According to PBEsol+DMFT at 600 K, paramagnetic, Co2O6Re in P42nm (double counting: following, kelvin: 600) has a calculated paramagnetic-phase band gap from dynamical mean-field theory of 0.6 eV, a DMFT long-time local moment along one axis in the paramagnetic state, maximum over sites of 2.7 μ_B and a highest DMFT-calculated instantaneous local moment along the quantization axis of 2.81 μ_B.
At the GGA-PBE level, InLa3 in Fm-3m shows a formation enthalpy of -0.16 eV per atom.
At the r²SCAN level, BiLaS3 in Pnma shows a mass density of 5.82 g/cm3, an E_compound − E_competing phases of 23 meV/atom and an energy of cohesion of 4.47 eV per atom.
At the r²SCAN level, OSi3Ti5 in P63/mcm shows an electron-phonon resistivity at 300 K of 49.8 uOhm cm.
At the GGA-PBEsol level, Ta2ZnC in P63/mmc shows a formation enthalpy of -0.44 eV per atom.
According to PBEsol with the coupling to phonons, ScZr2Sn in P4/mmm has an electronic specific heat coefficient γ of 23.14 mJ/(mol K²).
According to r²SCAN, H4Na2Pt in I4/mmm has a mass density of 4.53 g/cm3, an E_compound − E_competing phases of -31 meV/atom and an energy of cohesion of 2.90 eV per atom.
At the r²SCAN level, AgBiC2Lu6 in R-3m shows a mass density of 10.79 g/cm3, an energy of cohesion of 5.20 eV per atom and a density of states at the Fermi level of 0.16 per eV per atom.
According to r²SCAN+rVV10, La3NaS3Sn in Pm-3m has a total magnetic moment per atom of 0.00 μB per atom.
According to r²SCAN, Ni3S4U in Pm-3n has a formation enthalpy of -0.92 eV per atom.
According to DFT-LDA, alpha-Ti in P63/mmc (-1.2% biaxial strain in the (0001) plane) has an average DOS within approximately ±0.2 eV of the Fermi level of 1.110 states/eV per atom, an average band velocity magnitude at E_F of 2.494 10⁵ m/s, a Drude ħω_p (rms average over x, y and z) of 3.892 eV, an ab-plane unscreened plasma frequency of 3.805 eV, a free-carrier plasma energy in the c direction of 4.061 eV and a bulk resistivity × MFP, directional mean of 11.52 10⁻¹⁶ Ω m². Experiment gives unstrained Ti (P63/mmc) a plasma energy of 2.52 eV (Drude fit by eye to infrared optical constants).
At the r²SCAN+rVV10 level, AlCl6Fr3 in P21/m shows a mass density of 4.40 g/cm3 and an E_compound − E_competing phases of 39 meV/atom.
At the PET-OMat-S (machine-learned potential) level, ordered HgSe0.5Te0.5 in R3m (with the lattice vectors of Cd2SeTe) shows a minimum optical phonon frequency ω_min at the Γ point (imaginary modes negative) of 19.52 cm^-1.
At the GGA-PBEsol level, ThNbAsH in P4/nmm shows a volume of 17.1 Å³ per atom.
At the r²SCAN level, O8SnZr3 in P2 shows a static relative permittivity of 22.2.
At the PET-OMAD-S (machine-learned potential) level, Be in P63/mmc shows a volume of 7.8 Å³ per atom. In the lab, Be (P63/mmc) shows a volume of 8.11 Å³/atom (diffraction).